DFT results

r2SCAN run on Gd(OH)3 (P63/m) finished: main component Vzz of the EFG tensor at Gd = -7.74 ×10²¹ V/m², Gd quadrupolar asymmetry parameter ηQ = 0.00, size of the Gd NMR quadrupolar coupling CQ = 238 MHz, maximum gadolinium nuclear quadrupole resonance (NQR) frequency = 119 MHz, main component Vzz of the EFG tensor at O = 12.8 ×10²¹ V/m², O quadrupolar asymmetry parameter ηQ = 0.05
r2SCAN+rVV10 run on tetragonal NaMg2InTe4 (I-42m, #121) finished: magnetic moment per atom = 0.00 μB/atom
r2SCAN run on W2NiB2 (P4/mbm) finished: interband imaginary permittivity ε″ at 0.5 eV = 54, interband imaginary permittivity ε″ at 0.75 eV = 39, interband imaginary permittivity ε″ at 1 eV = 35, interband imaginary permittivity ε″ at 1.25 eV = 29, interband imaginary permittivity ε″ at 1.5 eV = 30, interband imaginary permittivity ε″ at 2 eV = 26
r2SCAN+rVV10 run on SrSbTe2F (P4/nmm), 121Sb Mössbauer spectrum finished: Sb isomer shift relative to InSb = -4.90 mm/s
r2SCAN run on hexagonal BaSrIn2Sn2 (P63/mmc, #194) finished: average Bader charge of Ba = 1.28 e, average Bader charge of Sr = 1.33 e, average Bader charge of In = -0.39 e, average Bader charge of Sn = -0.92 e
r2SCAN+D3(BJ) run on trigonal HfVTe4 (P-3m1, #164), m/n superlattice, m = 2, n = 2 finished: formation energy = -0.68 eV atom⁻¹
r2SCAN+rVV10 run on Au2Se3 (C2/c) finished: distance between the nearest gold and selenium atoms = 2.48 Å
r2SCAN shifted to the HSE06 gap run on Li4Sc3GaS8 (R-3m) finished: calculated absorption onset energy minus bandgap = 0.09 eV, direct absorption edge (α = 10 μm⁻¹) = 3.14 eV, α_dir(589 nm) = 1.6 per μm, maximum theoretical PV efficiency for a 0.5-micrometer-thick absorber (direct absorption only) = 22.3 %
PBEsol run on trigonal Ca2VO3 (P-3m1, #164) (remark: not the ground state) finished: formation energy = -2.54 eV atom⁻¹
PBEsol run on monoclinic Zn7Se4S2Te (Cm, #8), sheared by +5.4% between the [001] and [010] axes finished: wavenumber of the lowest-lying optical phonon at the Brillouin zone centre (negative if imaginary) = 38.60 cm-1
r2SCAN+rVV10 run on cubic AuGe4P3 (P-43m, #215) finished: calculated band gap Eg = 0.00 eV
LDA run on orthorhombic Ni2BC (Amm2, #38), m/n superlattice, m = 1, n = 1 finished: formation energy = 0.11 eV atom⁻¹
r2SCAN run on Hf8ON2 (C2/m) finished: ρ = 13.3 g/cc
r2SCAN run on orthorhombic Y4PdS2 (Cmcm, #63) finished: main component Vzz of the EFG tensor at S = -0.22 ×10²¹ V/m², S quadrupolar asymmetry parameter ηQ = 0.28, size of the S NMR quadrupolar coupling CQ = 0.362 MHz, maximum sulfur nuclear quadrupole resonance (NQR) frequency = 0.183 MHz
r2SCAN run on monoclinic AgZrO(PO4) (C2/c, #15) finished: bulk modulus divided by modulus of rigidity = 2.91, longitudinal speed of sound = 5.35 km s⁻¹, transverse wave speed cT = 2.59 km s⁻¹, average sound velocity = 2.92 km s⁻¹, Debye temperature θD = 366 K, minimal lattice thermal conductivity (k_min) = 1.0 W m⁻¹ K⁻¹
r2SCAN+rVV10 run on antifluorite K2S (110) grown on low-pressure Mg3BN3 (10-10) finished: ideal work of separation = 1.01 J m⁻², shortest film–substrate distance = 2.42 Å, interface dipole Δ = -0.655 eV
r2SCAN+rVV10 run on non-crystalline Si16.6Al12.1La11.7O40.5N19 (remark: a learned potential made the glass) finished: Cahill-Pohl minimum thermal conductivity at 300 K = 1.0 W m⁻¹ K⁻¹, high-temperature amorphous limit of thermal conductivity (Cahill–Pohl) = 1.2 W m⁻¹ K⁻¹, P-wave velocity VP = 5.87 km s⁻¹, transverse sound speed cT = 3.14 km s⁻¹
HSE06 run on M'-lutetium tantalate (P2/c, #13) finished: calculated minimum vertical gap between the valence and conduction bands = 6.11 eV
WC run on monoclinic Hf2S3 (010) surface (C2/m, #12), 5.3 Å thick film finished: work function φ = 4.29 eV
HSE06 run on tetragonal CoAg2SnTe4 (I-42m, #121) (remark: not the ground state) finished: largest on-site spin moment = 2.532 μ_B
r2SCAN+rVV10 run on monoclinic LaICl2 (P21/m, #11) finished: CBM effective mass = 32.00 m₀
r2SCAN+rVV10 run on body-centered cubic W (110) grown on hexagonal Pd2Ge (10-10) finished: ideal work of separation = 4.14 J m⁻², shortest film–substrate distance = 2.58 Å, contact potential difference Φ(W) − Φ(Pd2Ge) = 0.32 eV
r2SCAN+rVV10 run on trigonal Zn2In2S5 (P3m1, #156) finished: formation energy = -0.78 eV atom⁻¹
r2SCAN run on tetragonal Au3InSn2 (I4/mmm, #139) finished: ⟨V_Bader⟩(Au) = 26.0 Å^3, ⟨V_Bader⟩(In) = 19.2 Å^3, ⟨V_Bader⟩(Sn) = 20.5 Å^3
r2SCAN+rVV10 run on trigonal NaInNpCl6 (P-31c, #163) finished: distance to the convex hull = 118 meV atom⁻¹, cohesive energy of the solid = 3.77 eV atom⁻¹, ρ = 3.54 g/cc, formation energy with SOC = -1.920 eV atom⁻¹
r2SCAN+rVV10 run on C7H8CuIN2O2 (P-1) finished: m*h,a = 4.0 m₀, hole effective mass mh* at 5° from [010] = 14 m₀
HSE06 run on orthorhombic Cr3C2 (chrome carbide) (Pnma, #62), under 1.5 GPa pressure finished: cell volume per atom = 8.4 Å3/atom; vs observed: Cr3C2 (Pnma) at ambient pressure: volume 8.98 Å³/atom (diffraction)
r2SCAN run on tetragonal ZnGaAlTe4 (I-4, #82) finished: powder SHG coefficient = 55.9 pm/V, maximum second-order NLO coefficient d for co-polarized fundamental and SH waves = 76.4 pm/V, nonlinear optical Miller delta δM = 0.153 pm/V
r2SCAN+U run on monoclinic Fe2O2(TeO3) (P21/c, #14), (10-1) facet, O-terminated, with O and Fe beneath finished: Δz of surface O (positive away from the slab center) = -0.24 Å
HSE06+SOC run on SrSnSe2 (Cm) finished: σ3/τ (undoped, 300 K) = 5.8e-06 ×10¹⁸ per Ω m s, σ3/τ (undoped, 600 K) = 0.0057 ×10¹⁸ per Ω m s, σ3/τ (undoped, 900 K) = 0.072 ×10¹⁸ per Ω m s
HSE06 run on rhombohedral VNi2Si3 (R3m, #160) finished: calculated band gap Eg = 0.00 eV
HSE06+SOC run on γ-germanium selenide finished: Seebeck coefficient along a at zero doping and T = 300 K = -272 uV/K, Seebeck coefficient along a at zero doping and T = 600 K = -166 uV/K, Seebeck coefficient along a at zero doping and T = 900 K = -134 uV/K, intrinsic Seebeck coefficient along the c axis at 300 K = 66 uV/K, intrinsic Seebeck coefficient along the c axis at 600 K = 30 uV/K